DFT results

Tl2P2S6 in #71
functional: r2SCAN
elastic modulus c44: 10.4 GPa
elastic modulus c55: 7.8 GPa
elastic modulus c66: 6.1 GPa

FeBiCsCl6 in #5
functional: r²SCAN+U+rVV10
⟨q_Bader⟩(Cs): 0.90 e
⟨q_Bader⟩(Bi): 1.76 e
⟨q_Bader⟩(Fe): 1.38 e
⟨q_Bader⟩(Cl): -0.67 e

KGe2N3 in Cmc21
functional: r2SCAN
computed energy gap: 2.29 eV

NbSrP2O8 in #12
functional: HSE06
frequency of the lowest Γ-point optical mode (negative values denote imaginary frequencies): 40.36 cm⁻¹

InPtSi in #129
functional: r2SCAN
volume: 18.6 Å3/atom

Bi6ZnNa in #160
functional: r²SCAN+rVV10
magnetic moment: 0.00 Bohr magnetons per atom

O0.6In0.4 glass, Mn incorporated on the In site, mean over sites
functional: HSE06
remark: this method failed its lab check; a learned potential made the glass; only 1 of 6 sites gave a value
effective correlation energy U for charge state +1: 0.68 eV

PdNb2Se4S2 in #12
functional: r²SCAN+rVV10
magnitude of e²qQ/h at the S site: 2.25 MHz
position of the highest-frequency peak in the sulfur NQR spectrum: 1.21 MHz

TiSrGe3 in #194
functional: r2SCAN
average imaginary part of the interband relative permittivity (800–2500 nm): 30

hafnium digermanide in #63, +0.75% biaxial strain in the (001) plane
functional: PET-MAD-S 1.6 (machine-learned potential)
volume: 17.9 Å3/atom
experiment: unstrained HfGe2 (Cmcm): volume 18.03 Å³/atom (diffraction)

CoPt3 in I4/mmm
functional: PBEsol
magnetic moment: 0.67 Bohr magnetons per atom
experiment: Co0.25Pt0.75 (Pm-3m): saturation moment per atom 0.61 μB

BaSn2F10 in C2/c
functional: r2SCAN
electric field gradient V_zz at Ba: -3.54 ×10²¹ V/m²
(V_xx − V_yy)/V_zz at the Ba site: 0.52
magnitude of e²qQ/h at the Ba site: 20.2 MHz
position of the highest-frequency peak in the barium NQR spectrum: 10.6 MHz
electric field gradient V_zz at Sn: -8.36 ×10²¹ V/m²
(V_xx − V_yy)/V_zz at the Sn site: 0.73

PbHg2Mg2Ge3As8 in #5
functional: LDA
remark: doubtful: it includes the strain energy of another functional's geometry
energy relative to the composition-weighted average of MgHgPb2As4 and MgHgGe2As4 in their I-4 forms: 8.712 meV per atom

Rh4Pd3CaO12 in #204
functional: r2SCAN
T_C: 63 K
magnetic ordering temperature in the mean-field approximation: 75 K
θ_CW: 75 K
energy span of the magnon dispersion: 104 meV

Sb6S2Te7 in #12
functional: HSE06
shortest nearest-neighbor distance: 2.571 Å

BaPtZnAl2 in I4mm
functional: PBEsol
electronic DOS in a window of about ±0.2 eV centered on the Fermi energy: 0.668 states/eV per atom
shear modulus (VRH average): 23.03 GPa
Young's modulus (Voigt–Reuss–Hill average): 62.02 GPa
c11: 99.49 GPa
c12: 43.92 GPa
c13: 56.19 GPa

AlGdCl6 in #5
functional: r²SCAN+rVV10 shifted to the HSE06 gap
static index of refraction (electronic only): 1.73
high-frequency dielectric constant: 3.00
real part of the complex refractive index at 589 nm: 1.75
zero-frequency electronic birefringence Δn(0): 0.044
refractive-index anisotropy at 589 nm: 0.048
Abbe number V_d: 48

Pb3Te2Cl2 in C2/m
functional: r²SCAN+rVV10
energy separation between the two highest valence bands: 0.78 eV

Y5CuAu4 in P4/mmm
functional: r2SCAN
⟨q_Bader⟩(Y): 1.69 e
⟨q_Bader⟩(Cu): -1.47 e
⟨q_Bader⟩(Au): -1.74 e

Li3Ni in #123
functional: PET-OMat-S (machine-learned potential)
remark: without LO-TO splitting
top zone-centre optical mode: 377 cm⁻¹

In2PdIrMg4 in #187
functional: r²SCAN+rVV10
electronic DOS in a window of about ±0.2 eV centered on the Fermi energy: 0.483 states/eV per atom

Al6W2Ti in #21
functional: OFR2
electronic DOS in a window of about ±0.2 eV centered on the Fermi energy: 0.764 states/eV per atom

ordered Si0.5Sn0.5 in #8
functional: PBEsol
electronic DOS in a window of about ±0.2 eV centered on the Fermi energy: 0.413 states/eV per atom

Fe2Y7Te2 in #44
functional: r2SCAN
electric field gradient V_zz at Fe: 3.31 ×10²¹ V/m²
(V_xx − V_yy)/V_zz at the Fe site: 0.29

SnFeMnNb in #216
functional: r2SCAN
elastic modulus c11: 197 GPa
elastic modulus c12: 104 GPa
elastic modulus c44: 96.8 GPa

RhSb in Pnma
functional: r2SCAN
ΔH_f: -0.52 eV/atom

La2Si2O7(011) [P2_1/c] on an AlGaN2(100) [Pmc2_1] [wurtzite (11-20)] substrate
functional: r²SCAN+rVV10 with HSE06 band edges
valence band offset (film relative to the substrate): -1.60 eV
conduction band offset (film relative to the substrate): 0.96 eV

C11H12N4O7S in #1
functional: r²SCAN+rVV10
CBM effective mass: 12.00 mₑ

HfCoF6 in #12
functional: r²SCAN+U+rVV10
electron effective mass along a: 8.1 mₑ

C8H6N2O2S4 in #2
functional: r²SCAN+D3(BJ)-ATM
ΔH_f: -0.20 eV/atom

HfSe2(0001) [P-3m1] on a ZrSe2(0001) [P-3m1] substrate
functional: r²SCAN+rVV10 with HSE06 band edges
valence band offset (film relative to the substrate): -0.0185 eV
conduction band offset (film relative to the substrate): 0.135 eV

1L-MoSeS/1L-ZrS2
functional: r²SCAN+rVV10
binding energy E_b: 15.5 meV/Å²
interlayer distance d: 3.35 Å
interface dipole barrier: -0.0250 eV